Computed values

Calculations on LiGeBO$_{4}$ (R-3, rhombohedral) with r²SCAN+rVV10 yield a total magnetic moment per atom of 0.00 μB per atom.
Calculations on LaMgZn (P-62m, hexagonal) with r2SCAN yield a total magnetic moment per atom of 0.00 μB per atom.
Calculations on AlHfTaO$_{6}$ (Fdd2, orthorhombic) with PBE yield a total magnetic moment per atom of 0.00 μB per atom.
Calculations on WZ AlAs with r2SCAN yield a total magnetic moment per atom of 0.00 μB per atom.
With r²SCAN+D4, we obtain for UXeF$_{9}$ (P-1, triclinic) a total magnetic moment per atom of 0.00 μB per atom.
Calculations on Na$_{5}$LiO$_{2}$Te (P4/mmm, tetragonal) with PBE yield a total magnetic moment per atom of 0.00 μB per atom.
With r²SCAN+U, we obtain for AgVF$_{7}$ (P2$_{1}$/m, monoclinic) a total magnetic moment per atom of 0.00 μB per atom.
Calculations on Hf$_{3}$CdB$_{4}$ (P-6m2, hexagonal) with r2SCAN yield a total magnetic moment per atom of 0.00 μB per atom.
Calculations on Y$_{4}$BCF (R-3m, rhombohedral) with r2SCAN yield a total magnetic moment per atom of 0.00 μB per atom.
With r²SCAN+rVV10, we obtain for Zr$_{2}$NbTc$_{3}$ (P-3m1, trigonal) a total magnetic moment per atom of 0.00 μB per atom.
Calculations on LiBeBr$_{3}$ (C222$_{1}$, orthorhombic) with r²SCAN+rVV10 yield a total magnetic moment per atom of 0.00 μB per atom.
With PBE, we obtain for vacancy-ordered double perovskite Rb$_{2}$SnBr$_{6}$ a total magnetic moment per atom of 0.00 μB per atom.
With r2SCAN, we obtain for K$_{3}$Cu$_{8}$S$_{8}$ (Imm2, orthorhombic) a total magnetic moment per atom of 0.00 μB per atom.
Calculations on NbReO$_{6}$ (I4, tetragonal) with r²SCAN+rVV10 yield a total magnetic moment per atom of 0.00 μB per atom.
Calculations on BaCrTiF7 (Cc) with r2SCAN yield a total magnetic moment per atom of 0.00 μB per atom.
With PBE, we obtain for W$_{9}$P (Pmm2, orthorhombic) a total magnetic moment per atom of 0.00 μB per atom.
With r2SCAN, we obtain for FeAuS$_{2}$ (I-42d, tetragonal) a total magnetic moment per atom of 0.00 μB per atom.
Calculations on LiNi$_{5}$CoO$_{8}$ (P-1, triclinic) with r2SCAN (remark: the magnetic order is undecided) yield a total magnetic moment per atom of 0.00 μB per atom.
With r²SCAN+U, we obtain for KV$_{2}$F$_{6}$ (P4/mmm, tetragonal) a total magnetic moment per atom of 0.00 μB per atom.
With rev-vdW-DF2, we obtain for WI$_{5}$Br (C2/m, monoclinic) a total magnetic moment per atom of 0.00 μB per atom.
With r2SCAN, we obtain for FeGaO3 (Cm) a total magnetic moment per atom of 0.00 μB per atom. Experiment gives FeGaO3 (orthorhombic Pc2_1n, Pna21) a saturation moment per atom of 0.09 μB (ceramic, 5 K, vibrating sample magnetometry).
With r2SCAN, we obtain for RbAlH$_{4}$ (I4$_{1}$/amd, tetragonal) a total magnetic moment per atom of 0.00 μB per atom.
Calculations on GdRh6SnB2 (Fm-3m) with r2SCAN yield a total magnetic moment per atom of 0.64 μB per atom.
Calculations on RbF (P63/mmc) with r2SCAN yield a total magnetic moment per atom of 0.00 μB per atom.